Simulation summary

NdMg₂(100) (Fd3̄m)/Cu₂CdSiTe₄(001) (I4̄2m)
functional: r2SCAN+rVV10 with HSE06 band edges
remark: this method failed a lab check: a barrier's change between two metals on one substrate; 4f levels left out
electron barrier: 0.96 eV
hole barrier: 0.18 eV

BaCu₅ZnP₂ (P4/mmm, no. 123)
functional: r2SCAN meta-GGA
colour CIELAB (L*): 69
colour CIELAB (a*): 6
colour CIELAB (b*): 3
colour CIELAB (C*): 7

Sr₂AgSb (R3̄m, no. 166)
functional: MACE-MPA-0 (machine-learned potential)
lowest optical phonon at the zone centre (negative if imaginary): 64.58 cm⁻¹

RbAgRuF₆ (P312, no. 149)
functional: r2SCAN meta-GGA
Curie Weiss temperature: 0.25 K

CaAs₂O₆ (P3̄1m, no. 162), arsenic monovacancy (V_{As}), in the growth that favours it most
functional: r2SCAN with HSE06 band edges
formation energy with Fermi level at valence band top (charge -3): 18.81 eV
formation energy with Fermi level at valence band top (charge -4): 23.02 eV
formation energy with Fermi level at valence band top (charge -5): 28.50 eV

Sc₃.₇₅Al₀.₂₅C₃ (I4̄3d, no. 220), random substitutional alloy
functional: HSE06 hybrid DFT
calculated band gap: 1.14 eV

Mg₇In₂Ga (P3m1, no. 156)
functional: r2SCAN meta-GGA
calculated band gap: 0.00 eV

Ba₂In₂O₅(100) (Ima2)/Ba₂SnO₄(001) (I4/mmm) junction
functional: r2SCAN+rVV10
shortest distance across: 2.13 Å

La₇GeP₅ (Cmcm, no. 63)
functional: r2SCAN+rVV10
mean Bader basin volume (La): 24.6 Å³
mean Bader basin volume (Ge): 41.1 Å³
mean Bader basin volume (P): 32.6 Å³

Mg₂GaGe (Amm2, no. 38)
functional: r2SCAN meta-GGA
interband ε2 (3 eV): 34
interband ε2 (5 eV): 5.8

Cs₃Ag₂ScF₉ (P3̄m1, no. 164)
functional: r2SCAN meta-GGA
Curie temperature: 135 K
mean field temperature: 357 K
Curie Weiss temperature: 357 K
magnon bandwidth: 825 meV

Y12MgCo5 (Immm)
functional: r2SCAN meta-GGA
mean Bader charge (Mg): -1.53 e
mean Bader charge (Co): -2.05 e

NiPd₃Si₄ (P2₁/m, no. 11)
functional: r2SCAN meta-GGA
permittivity at 633 nm (ε1): 5.5
permittivity at 633 nm (ε2): 18

Sc₄Ru₅Al (P4/mmm, no. 123)
functional: r2SCAN meta-GGA
wavelength (dip in reflectance): 600 nm
reflectance (dip in reflectance): 34 %

C₂H₇NaO₄S₂ (Pna2₁, no. 33)
functional: r2SCAN+rVV10
field gradient Vzz (Na): 0.34 ×10²¹ V/m²
field gradient's asymmetry (Na): 0.50
quadrupole coupling size (Na): 0.862 MHz
highest NQR line (Na): 0.449 MHz

spinel CdGa2O4 (Fd-3m), temperature: 300, bands: hse06, carriers: electrons, doping: 19
functional: AMSET (r2SCAN's bands fitted to HSE06's, with spin-orbit coupling)
Seebeck coefficient with 10¹⁹ electrons per cm³ at 300 K by AMSET: -115 μV/K
peak power factor with electrons at 300 K by AMSET: 3.8 μW/(cm K²)
peak power factor with electrons at 300 K by AMSET along the best axis: 3.8 μW/(cm K²)
ratio of the best axis's peak power factor with electrons at 300 K by AMSET to the worst axis's at that doping: 1.0
peak figure of merit with electrons at 300 K for an assumed lattice: 0.10

BaAg₂SiSe₄ (I222, no. 23)
functional: r2SCAN+rVV10
bulk modulus: 43 GPa

U₄Re₇Si₆ (Im3̄m, no. 229)
functional: r2SCAN meta-GGA
permittivity at 633 nm (ε1): 12
permittivity at 633 nm (ε2): 32

NaLuSiO₄ (Pnma, no. 62), at 600 K
functional: r2SCAN meta-GGA
cubic forces at classical thermal displacements percent of harmonic: 20
four phonon percent of heat carrying phonons scattering: 9
tunnelling percent of conductivity: 13

Ca2VO3 (Immm)
functional: HSE06 hybrid DFT
net magnetic moment: 0.00 μB/atom

K₂Ba₂Mg₇Ga₄F₂₄ (Fd3̄m, no. 227)
functional: r2SCAN, quasi-harmonic to first order
mean linear thermal expansion at 300 K by r2SCAN: 21.3 10⁻⁶/K
mean Grüneisen parameter at 300 K by r2SCAN: 1.51
thermal pressure coefficient at 300 K by r2SCAN: 4.05 MPa/K

C₄N₆ (Cmce, no. 64), at 4 GPa
functional: r2SCAN+D3(BJ)
lattice constant a: 5.844 Å
lattice constant b: 8.332 Å
lattice constant c: 9.245 Å
density: 1.949 g/cm³
mean distance to the nearest neighbour: 1.247 Å
shortest distance from C to its first shell of neighbours: 1.148 Å
experiment: C4N6 (Cmce): a = 6.675, b = 9.034, c = 9.428 Å (150 K, diffraction, on the paper's own axes)

NiAlF₅ (Immm, no. 71)
functional: HSE06 hybrid DFT
electronic permittivity: 2.09
refractive index: 1.45
birefringence: 0.035
reflectance below the gap: 0.033
electronic polarisability: 5.05 Å³ per formula unit

FrRb₂PtO₄ (Immm, no. 71)
functional: HSE06 hybrid DFT
calculated band gap: 2.17 eV